We ran r2SCAN on Sr2Pd4AgIn3 (P-4m2) and found that its energy of formation is -0.59 eV/atom.

We ran r2SCAN+U on RbFe(SeO3)(SeO4) (R-3m) and found that its net moment is 0.00 μB/atom.

We ran PET-OMat-S (machine-learned potential) on a substitutional Sn impurity at the Ga site (site 2 of 2) in Ga2AlB2P5 (Cm) (1/10 substitution) and found that its substitution energy is 1.34 eV.

We ran r2SCAN on the Ag6CrSiO8 (101) surface (I4_1/amd) (terminated by O (out of AgSiO2), with Ag beneath) and found that its work function is 6.14 eV.

When Sr3AgSbO6 (R-3c) (for T = 600 K) is calculated with r2SCAN, the lattice thermal conductivity (a) is 1.2 W/(m K), the lattice thermal conductivity (b) is 1.2 W/(m K) and the lattice thermal conductivity (c) is 1.7 W/(m K).

We ran r2SCAN+rVV10 on NaAg5Cl12 (P-1) and found that its net moment is 0.00 μB/atom.

When CaPdGa (Pbcm) is calculated with r2SCAN, the states at the Fermi level per eV per atom of its element (Ca 3d) is 0.29, the states at the Fermi level per eV per atom of its element (Pd 4d) is 0.11, the states at the Fermi level per eV per atom of its element (Ga 4s) is 0.054 and the states at the Fermi level per eV per atom of its element (Ga 4p) is 0.37.

We ran r2SCAN on Zr2Cd (I4/mmm) and found that its plasma energy (a) is 4.3 eV and its plasma energy (c) is 3.9 eV.

When ZnBeTe2 (Cm) (for T = 600 K) is calculated with r2SCAN+rVV10, the lattice thermal conductivity (a) is 6.8 W/(m K), the lattice thermal conductivity (b) is 7.9 W/(m K) and the lattice thermal conductivity (c) is 6.6 W/(m K).

We ran r2SCAN on gallium orthovanadate (Cmcm) (uniaxial [100] strain of +0.75%) and found that its energy relative to the unstrained cell is 0.398 meV/atom and its uniaxial stress, positive in tension is 1.568 GPa.

When Tl3Pm2YSe6 (C2/m) is calculated with r2SCAN+rVV10, the field gradient Vzz (Y) is 0.47 ×10²¹ V/m² and the field gradient's asymmetry (Y) is 0.66.

We ran HSE06 on a defect pair of a substitutional Al impurity at the Si site and a substitutional N impurity at the O site in zirconium(IV) silicate (I4_1/amd) (remark: Al_Si–N_O(+6) has rearranged away from the named sites; Al_Si–N_O(+6) may not be converged) and found that its net spin moment (charge +6) is 0 μB.

We ran HSE06 + spin-orbit coupling on holes in the valence band of YAg3S3 (R-3) and found that its Seebeck coefficient at 300 K (doping 1e+18 per cm³) is 529 μV/K, its Seebeck coefficient at 300 K (doping 1e+19 per cm³) is 338 μV/K, its Seebeck coefficient at 300 K (doping 1e+20 per cm³) is 195 μV/K and its Seebeck coefficient at 300 K (doping 1e+21 per cm³) is 70 μV/K.

When CaLu2Ru (P4/mmm) is calculated with PET-OMat-S (machine-learned potential), the lowest optical phonon at the zone centre (negative if imaginary) is 60.44 cm⁻¹.

When Pb2HgO2I2 (C2/m) is calculated with r2SCAN+rVV10, the energy of formation is -0.90 eV/atom.

When BaCaAu2Ag2 (P-3m1) is calculated with SevenNet-l3i5 (machine-learned potential) (remark: without LO-TO splitting), the top optical phonon is 151 cm-1.

When the Ag self-interstitial in silver cobaltite (P6_3/mmc) is calculated with HSE06 (remark: further charges may be stable), the transition level above valence band (+1/0) is 1.58 eV and the transition level below conduction band (+1/0) is 1.18 eV.

When Ta3NiB3 (Cmcm) is calculated with r2SCAN+DMFT at 600 K with a fixed double counting, paramagnetic, the paramagnet's gap by DMFT is 0.0 eV and the mass enhancement by DMFT is 1.08.

We ran HSE06 on CuAgZnGeS4 (I-4) (+3.38% [110]/[001] shear strain) and found that its lowest optical phonon at the zone centre (negative if imaginary) is 61.08 cm⁻¹.

When barium aluminum sulfide (P4/nbm) is calculated with HSE06, the computed least direct gap is 4.98 eV and the computed band gap with spin-orbit coupling is 4.88 eV. In experiments on BaAl2S4 (cubic, Pa-3), the band gap is 4.1 eV.

When La2PtGe (Amm2) is calculated with PBEsol, the bulk modulus is 77 GPa.

We ran r2SCAN on Ca6PtO8 (Fm-3m) and found that its computed least direct gap with spin-orbit coupling is 2.11 eV.

We ran r2SCAN on Sc4Ru3Ga (R-3m) and found that its colour CIELAB (L*) is 72, its colour CIELAB (a*) is 3, its colour CIELAB (b*) is 3 and its colour CIELAB (C*) is 4.

We ran r2SCAN + spin-orbit coupling on SrCuAlTe3 (P2_1/m) and found that its valence spin splitting is 0.00 meV, its valence spin splitting coefficient α is 0.00 eV Å, its conduction spin splitting is 0.00 meV and its conduction spin splitting coefficient α is 0.00 eV Å.

We ran r2SCAN on La4O3N2 (C2/m) and found that its volume is 19.4 Å³/atom.

When niobium hemicarbide (P-3m1) is calculated with HSE06, the volume is 13.9 Å³/atom.

We ran PBEsol on a (0001)-oriented film of NbNi3 (thickness: approx. 13 Å) and found that its work function is 4.96 eV.

We ran r2SCAN+U on KTiF4 (Pnma) and found that its density is 2.91 g/cm³ and its energy above competing phases is -21 meV/atom.

We ran r2SCAN+rVV10 on Ba4As2BrCl (P2/m) and found that its hole mass (along b) is 1.8 m_e, its hole mass (at 6° from a) is 3.9 m_e and its hole mass (at 6° from the normal to the ab plane) is 11 m_e.

We ran r2SCAN+rVV10 on NiSn2Te3 (P6_3/mmc) and found that its density is 6.32 g/cm³, its energy above competing phases is 50 meV/atom, its cohesive energy is 3.45 eV/atom and its states at Fermi level is 0.44 per eV per atom.

We ran HSE06 + spin-orbit coupling on InAlP (18.75% In)/AlPSb (12.5% Sb) (substrate: GaAs(001)) and found that its electron barrier from the first layer into the second is -0.092 eV, its hole barrier from the first layer into the second is -0.343 eV, its computed first layer's gap is 2.039 eV and its computed second layer's gap is 1.603 eV.

We ran PET-MAD-S 1.6 (machine-learned potential) on PbO2 (I41/amd) (-3% biaxial strain in the (100) plane) (remark: without LO-TO splitting) and found that its top optical phonon is 711 cm-1. Experimentally, unstrained PbO2 (P42/mnm) has a highest zone-centre phonon of 653 cm⁻¹ (Raman).